Simulation summary

1. Zr4RhCu (Cmmm): DFT-r2SCAN Zr 4d PDOS per atom integrated over occupied states 3.1, EF-referenced center of mass of the occupied Zr 4d partial DOS -1.75 eV, Rh 4d PDOS per atom integrated over occupied states 8.3, EF-referenced center of mass of the occupied Rh 4d partial DOS -3.07 eV, Cu 3d PDOS per atom integrated over occupied states 9.7, EF-referenced center of mass of the occupied Cu 3d partial DOS -3.44 eV
2. Cd2Si2PSbAs2 (C2): MACE-MPA-0 (machine-learned potential) aggregate shear-wave velocity VS 2.163 km s⁻¹, θD from the mean sound velocity 246.0 K
3. Rb3GeS3 (C2/m): DFT-r2SCAN modulus of elasticity in shear 12 GPa, Young's modulus of elasticity 31 GPa
4. Ca6Au5Sn (Immm): DFT-r2SCAN density of states at the Fermi energy 0.50 per eV per atom
5. TiV2Ir5 (Pbam): r2SCAN+SOC Ti orbital magnetic moment (spin quantization axis along a) 0.005 μ_B, V orbital magnetic moment (spin quantization axis along a) 0.004 μ_B, orbital magnetic moment of titanium with spins along the b axis 0.005 μ_B, orbital magnetic moment of vanadium with spins along the b axis 0.010 μ_B
6. EuMg3SiN4 (I4_1/a): DFT-r2SCAN magnetic moment 0.78 μB per atom
7. Li10Zn3Ge4O16 (P1): DFT-r2SCAN ΔE(VB1–VB2) 0.02 eV
8. Y3CoIn3Ge2 (P-62m): DFT-r2SCAN partial DOS of Y 4d states at EF per eV and Y atom 0.40, partial DOS of Co 3d states at EF per eV and Co atom 0.31, partial DOS of In 5s states at EF per eV and In atom 0.014, partial DOS of In 5p states at EF per eV and In atom 0.10, partial DOS of Ge 4s states at EF per eV and Ge atom 0.009, partial DOS of Ge 4p states at EF per eV and Ge atom 0.073
9. MgIn2S4 (P-1): r2SCAN+rVV10 overall nucleus-to-nucleus thickness of the 2D sheet 9.58 Å, interlayer d-spacing of the bulk 12.57 Å, shortest interlayer contact 3.77 Å
10. CaAgSe2 (R-3m): DFT-r2SCAN mean atomic volume 25.8 Å³ per atom
11. InAlSe2 (C2/c): r2SCAN+SOC (remark: The undoped crystal's own electrons and holes change the coefficient by 10 μV/K or more up to 10¹⁸ per cm³ at 600 K and up to 10¹⁹ at 900 K, and the second set's often at heavier doping and lower temperature too. Those values, of which some even have their sign reversed, hang on the gap, and on giving electrons and holes the same relaxation time. r2SCAN usually makes a gap too narrow. HSE06 gives these bands a gap of 0.56 eV) intrinsic thermopower at room temperature -178 uV/K, intrinsic thermopower at 600 K -97 uV/K, intrinsic thermopower at 900 K -78 uV/K
12. SrCu2Ga (R-3m): SCAN density of states within about 0.2 eV of the Fermi energy 0.430 states/eV per atom, ⟨vF⟩ 6.829 10⁵ m/s
13. 2H-CuAlO2, (11-20) biaxial strain, ε = -2.4%: DFT-r2SCAN (remark: without LO-TO splitting) highest Γ-point phonon frequency 899 cm-1 [experiment: unstrained CuAlO2 (rhombohedral delafossite, R-3m): highest zone-centre phonon 767.2 cm⁻¹ (Raman spectroscopy)]
14. C16H16N2OS (P-1): r2SCAN+rVV10 mean atomic volume 9.4 Å³ per atom
15. Hg3Se2Te (P3m1), constrained to the Cd3Se2Te lattice: DFT-PBEsol calculated band gap 0.00 eV
16. K2Ti2O3Se2 (C2/m): DFT-r2SCAN ΔE(VB1–VB2) 0.08 eV
17. PrRu2Si2 (I4/mmm): DFT-r2SCAN modulus of elasticity in shear 86.3 GPa, Young's modulus of elasticity 214 GPa, negative ratio of transverse to axial strain 0.24, mass per unit volume 7.57 g/cc, inverse volume compressibility 132 GPa, universal anisotropic index 0.30
18. AgMnF3 (Pm-3m), constrained to the AgZnF3 lattice: LDA (VWN) magnetic moment 0.95 μB per atom
19. Ir7Ag (Fm-3m): MACE-MPA-0 (machine-learned potential) Hill-averaged shear modulus GH 178.1 GPa, polycrystalline Young's modulus (Hill) 458.8 GPa, elastic tensor component C11 541.9 GPa, elastic tensor component C12 270.0 GPa, elastic tensor component C44 213.4 GPa, Poisson's ratio (Hill) 0.288
20. Ag₂ErSe₄Tb (Cmm2), silver antisite on the terbium site, growth conditions giving the lowest defect formation energy: r2SCAN with HSE06 band edges E_f(q = 0, EF = E_VBM) 1.51 eV, E_f(q = -1, EF = E_VBM) 1.54 eV, E_f(q = -2, EF = E_VBM) 1.64 eV
21. MnNiPdGa (F-43m): DFT-r2SCAN plasma energy 6.82 eV, square root of the mean-square Fermi velocity 6.46 ×10⁵ m/s, resistivity–mean free path product (ρλ) 7.67 ×10⁻¹⁶ Ω m², degree of transport spin polarisation 45 %
22. 6H-perovskite NaBa3Ir2O9: DFT-r2SCAN elastic tensor component C11 154 GPa, elastic tensor component C12 57.9 GPa, elastic tensor component C13 58.8 GPa, elastic tensor component C33 160 GPa, elastic tensor component C44 18.9 GPa
23. Zr4AuCu (I422): MACE-MPA-0 (machine-learned potential) bulk modulus 109 GPa
24. cubic In2O3, Hf–Zn complex (HfIn–ZnIn): DFT-HSE06 μ_spin(q = +1) 1 μ_B, μ_spin(q = 0) 0 μ_B
25. In3CrO6 (R-3): r2SCAN+U bulk modulus 179 GPa
26. LiMg2AlS4 (Pmn2_1): DFT-r2SCAN r²SCAN energy gap without spin-orbit interaction 4.54 eV
27. MgCdSTe (P3m1), -0.5% uniaxial strain along [0001]: PET-OMat-S+D3(BJ) (machine-learned potential) (remark: without LO-TO splitting) highest Γ-point phonon frequency 352 cm-1
28. HfMoB2 (Amm2): DFT-PBEsol bulk resistivity at room temperature 15.8 μΩ-cm
29. C5H8N4O4 (Cc): r2SCAN+rVV10 avg. Bader vol. (C) 5.5 Å3, avg. Bader vol. (H) 3.4 Å3, avg. Bader vol. (O) 17.2 Å3, avg. Bader vol. (N) 15.5 Å3
30. RuBr3 (Pmmn): HSE06+SOC intrinsic conductivity normalised by the relaxation time τ at 600 K 0.00044 ×10¹⁸ per Ω m s, intrinsic conductivity normalised by the relaxation time τ at 900 K 0.023 ×10¹⁸ per Ω m s
31. Rh2ZnSn4 (R-3m): DFT-r2SCAN hyperbolic bandwidth 0.00 eV, average interband ε₂ between 800 and 2500 nm 38
32. CsDySiS4 (P212121): r2SCAN+rVV10 and r2SCAN elastic tensor component C11 58.0 GPa, elastic tensor component C12 16.4 GPa, elastic tensor component C13 11.2 GPa, elastic tensor component C22 75.8 GPa, elastic tensor component C23 11.7 GPa, elastic tensor component C33 51.4 GPa